Task: estimate the PET-OMAD-S (machine-learned potential) result for half-Heusler NbCoSb (F-43m).
Answer: Hill shear modulus 47.10 GPa, Young's modulus (Voigt–Reuss–Hill average) 128.2 GPa, elastic stiffness constant C11 245.3 GPa, elastic stiffness constant C12 108.8 GPa, elastic stiffness constant C44 36.60 GPa and Poisson's ratio from the Hill-averaged bulk and shear moduli 0.361

Task: estimate the HSE06 result for hexagonal MnScO3.
Answer: V/N 10.9 Å³/atom

Task: estimate the r²SCAN result for K2NpO4 (I4/mmm).
Answer: theoretical electronic band gap 1.66 eV

Q: What does PET-OMAD-S (machine-learned potential) give for Ga4AsN3 (P-43m)?
A: The Hill shear modulus is 67.50 GPa, the Young's modulus (Voigt–Reuss–Hill average) is 173.1 GPa, the ω_max(Γ) of the simulation cell is 522.5 cm⁻¹, the enthalpy of mixing ΔH_mix from the F-43m end members GaAs and GaN is 272.4 meV/atom, the Poisson's ratio from the Hill-averaged bulk and shear moduli is 0.282 and the Vickers hardness (empirical model) is 10.19 GPa.

Task: estimate the r2SCAN+rVV10 result for CsMgVO4 (R3).
Answer: net magnetization 0.00 Bohr magnetons per atom

Q: What does r²SCAN give for V2MoO8 (Pmmn) (remark: without LO-TO splitting)?
A: The highest optical phonon frequency at Γ is 1039 cm⁻¹.

Task: estimate the PBE result for zinc-blende AlP (F-43m) (-4.5% (001) biaxial strain).
Answer: V/N 19.8 Å³/atom

Task: estimate the HSE06 result for LiAgAl2S4 (Pc).
Answer: theoretical electronic band gap 4.04 eV

Task: estimate the LDA result for CdHgSeTe (P3m1).
Answer: lowest Γ-point phonon frequency excluding acoustic modes (imaginary reported as negative) 23.32 cm⁻¹

Task: estimate the r²SCAN result for SiO2 (Ima2) (+1% (001) biaxial strain) (remark: doubtful).
Answer: hole effective mass (harmonic mean over directions) 3.617 m₀

Q: What does r2SCAN+rVV10 give for Cs3Sb (Pm-3m)?
A: The density is 1.99 g/cm³, the cohesive energy of the solid is 1.55 eV/atom and the N(EF) is 0.515 per eV per atom.
When Cs3Sb (cubic) is measured, the density is 4.4 g/cm³.

Task: estimate the PBEsol result for Ti2AlC MAX phase (P6_3/mmc) (-1.5% (0001) biaxial strain).
Answer: ρph(300 K) in the ab plane 8.327 μΩ·cm, c-axis resistivity due to electron-phonon scattering at room temperature 33.28 μΩ·cm, electron-phonon coupling strength λ 0.154 and mean free path of electrons at room temperature 15.89 nm
When unstrained Ti2AlC (211 MAX phase, P63/mmc) is measured, the resistivity is 36 μΩ cm (300 K). When unstrained Ti2AlC (P63/mmc) is measured, the resistivity is 22.6 μΩ cm (298 K, electrical conductivity).

Q: What does r2SCAN+rVV10 give for SrZrP2 (R-3m)?
A: The density is 4.37 g/cm³, the E_compound − E_competing phases is -27 meV/atom, the cohesive energy of the solid is 5.20 eV/atom and the N(EF) is 0.10 per eV per atom.

Task: estimate the a learned potential, harmonic, on a structure that the potential relaxed and DFT didn't result for Sc4Mo3Ge (Im-3m).
Answer: wavenumber of the lowest-lying q = 0 optical phonon computed with an ML potential (negative for an unstable mode) -56 cm⁻¹, ω_max(Γ) (MLIP, no LO-TO splitting) 269 cm⁻¹, lowest phonon frequency at cell-doubling wavevectors from a machine-learning potential (negative if imaginary) -56 cm⁻¹, frequency of the most unstable phonon mode with a machine-learned interatomic potential (negative, or 0 if all modes are stable) -57 cm⁻¹ and upper limit of the phonon spectrum predicted by an ML potential 269 cm⁻¹

Task: estimate the r²SCAN result for OsSbS (P2_1/c).
Answer: density 10.19 g/cm³, E_compound − E_competing phases -55 meV/atom and cohesive energy of the solid 4.83 eV/atom
When it is measured, the density is 10.35 g/cm³ (arsenopyrite type, 298 K, X-ray density).

Task: estimate the r2SCAN+rVV10 result for BaH3BO4 (R3).
Answer: G-modulus 23 GPa and E 62 GPa

Q: What does HSE06@PBE give for wurtzite InP (P63mc)?
A: The theoretical electronic band gap is 1.40 eV.
Measurements on InP (P63mc) find a band gap of 1.42 eV (nanostructure, 300 K, photoluminescence).

Task: estimate the r²SCAN result for B1 YAs (-1.5% (001) biaxial strain) (remark: doubtful).
Answer: ρph(300 K) in the ab plane 27.57 μΩ·cm, c-axis resistivity due to electron-phonon scattering at room temperature 31.33 μΩ·cm, electron-phonon coupling strength λ 0.088 and mean free path of electrons at room temperature 33.22 nm

Task: estimate the r²SCAN result for AuAsTe (Pca2_1).
Answer: enthalpy of formation -0.05 eV/atom

Q: What does r²SCAN give for Tl3VO4 (P41)?
A: The theoretical electronic band gap is 2.89 eV.

Task: estimate the r2SCAN+rVV10 result for PdSnF8 (I4/mmm).
Answer: density 3.06 g/cm³, E_compound − E_competing phases 176 meV/atom and cohesive energy of the solid 3.36 eV/atom

Q: What does r²SCAN give for monoclinic AlNbO4 (C2/m) (remark: without LO-TO splitting)?
A: The highest optical phonon frequency at Γ is 934 cm⁻¹.

Q: What does PBE give for In2AsN (P-4m2)?
A: The enthalpy of mixing ΔH_mix from the F-43m end members InAs and InN is 201.2 meV/atom.

Task: estimate the PBEsol result for LaAgSb2 (P4/nmm) (at p = 8 GPa).
Answer: density of states within about 0.2 eV of the Fermi energy 0.280 states/eV per atom, Hill shear modulus 47.90 GPa, Young's modulus (Voigt–Reuss–Hill average) 124.6 GPa, elastic stiffness constant C11 167.0 GPa, elastic stiffness constant C12 89.06 GPa and elastic stiffness constant C13 83.59 GPa